Calculations on Co2(OH)3Cl (C2/m) with r²SCAN+U yield an energy above hull (E_hull) of 0.0 meV/atom and a volumetric mass density of 3.46 g/cm^3. Calculations on BaFe2(P2O7)2 (C2/c) with r²SCAN+U yield a m*_h,b of 2.2 mₑ, a hole effective mass at 3 degrees from the crystallographic c direction of 5.7 mₑ and a m_h* (3° from a*) of 40 mₑ. Calculations on a substitutional In impurity at the Nb site in tetragonal NbRbCs2OF5 (I4mm) (1 in 4) with r²SCAN+SOC (remark: doubtful: a missing or small moment may come from starting with too little spin, or none) yield a substitution energy E_sub of 1.13 eV. With r²SCAN+rVV10 with HSE06 band edges, we obtain for a Se vacancy in monoclinic SnAl4Se7 (Pc) (site 2a at 0.37 0.42 0.69, in the growth that favours it most) an energy of formation for net charge -4 with the electron chemical potential at the VBM of 13.36 eV. Calculations on orthorhombic Sn4PtPdSr2 (Amm2) with r2SCAN yield an electric field gradient V_zz at Pd of -2.40 ×10²¹ V/m², a magnitude of the Pd quadrupole coupling constant of 38.4 MHz and a highest Pd NQR frequency of 11.2 MHz. With r2SCAN, we obtain for CrO (P42/mmc) (remark: not the ground state) a wavenumber of the lowest-lying optical phonon at the Brillouin zone centre (negative if imaginary) of 210.2 cm⁻¹. With r²SCAN + spin-orbit coupling, we obtain for valence-band holes in tetragonal In2CdGeAs4 (I-42m) (remark: The undoped crystal's own electrons and holes change the coefficient by 10 μV/K or more up to 10¹⁸ per cm³ at 300 K, up to 10¹⁹ at 600 K and up to 10¹⁹ at 900 K, and the second set's often at heavier doping and lower temperature too. Those values, of which some even have their sign reversed, hang on the gap, and on giving electrons and holes the same relaxation time. r2SCAN usually makes a gap too narrow. HSE06 gives these bands a gap of 0.44 eV) a (S²σ/τ)_max at T = 300 K subject to abs(S) ≥ 100 μV/K of 6.2 ×10¹⁰ W/(m K² s) and a (S²σ/τ)_max at T = 600 K subject to abs(S) ≥ 100 μV/K of 27 ×10¹⁰ W/(m K² s). With r2SCAN, we obtain for monoclinic CeAs2P3 (P21/m) a n(Ce 5d) per atom summed over filled states of 2.0, an occupied Ce 5d band centre relative to E_F of -3.59 eV, a n(Ce 4f) per atom summed over filled states of 1.2, an occupied Ce 4f band centre relative to E_F of -0.55 eV, a n(As 4s) per atom summed over filled states of 1.6 and an occupied As 4s band centre relative to E_F of -11.11 eV. With r²SCAN+rVV10, we obtain for trigonal YSiTe3 (P-31m) (at 300 K) an a-axis lattice thermal conductivity of 4.5 W/(m·K), a κ_L along b of 4.5 W/(m·K) and a lattice thermal conductivity κ_l in the c direction of 1.1 W/(m·K). In the lab, Fe (fcc, Fm-3m) shows an ordered moment of 0.7 μB (for Fe, metastable fcc phase). With r²SCAN+SOC, we obtain for omega-elemental iron (P6/mmm) an electronic DOS in a window of about ±0.2 eV centered on the Fermi energy of 0.669 states/eV per atom, a largest single-site spin moment (m_max) of 2.886 μB and a maximum absolute m_orb over all atomic sites of 0.055 μB. As measured, Hg3K2Ge2S8 (Aea2) has a density of 4.674 g/cm³ (α, orthorhombic, from X-ray cell). With r²SCAN+rVV10, we obtain for alpha-Hg3K2Ge2S8 an elastic shear modulus of 12.5 GPa, a Young's modulus E of 31.8 GPa, a lateral contraction ratio ν of 0.28, a volumetric mass density of 4.70 g/cm^3, a bulk modulus (K) of 23.2 GPa and an A^U of 0.31. With r²SCAN+rVV10, we obtain for C7H4Cu2N6 (P212121) an electron band mass of 24.00 mₑ. Calculations on orthorhombic Ga5AgLa6 (Immm) with r2SCAN yield an ε″ (interband, 0.5 eV) of 48, an ε″ (interband, 0.75 eV) of 40, an ε″ (interband, 1 eV) of 47, an ε″ (interband, 1.25 eV) of 41, an ε″ (interband, 1.5 eV) of 32 and an ε″ (interband, 2 eV) of 22. Experimentally, ZnGdCsTe3 (Cmcm) has an optical gap of 2.13 eV (at an unstated temperature, by optical absorption, on a single crystal). Calculations on orthorhombic ZnGdCsTe3 (Cmcm) (on the r2SCAN+rVV10 structure) with CAM-B3LYP yield a calculated band-gap energy of 4.68 eV. With r²SCAN with HSE06 band edges, we obtain for a Mg vacancy in cubic ZrMg6O8 (Fm-3m) (in the growth that favours it most) (remark: The perfect crystal gains by a distortion that a defect or a carrier set off in another calculation, so it is probably unstable at 0 K, and these numbers are for the undistorted form) an energy of formation for net charge -1 with the electron chemical potential at the VBM of 4.52 eV and an energy of formation for net charge -2 with the electron chemical potential at the VBM of 6.14 eV. Calculations on tetragonal AgPd9Ta2 (P4/mmm) with r2SCAN (remark: metallic, and in good metals electrons carry most of the heat) yield a ratio of bulk modulus to shear modulus of 2.31, a longitudinal sound velocity v_L of 4.88 km s⁻¹, a transverse acoustic velocity of 2.56 km s⁻¹, an average elastic wave velocity v_m of 2.86 km s⁻¹, a θ_Debye of 343 K and a κ_ph,min of 0.90 W/(m·K).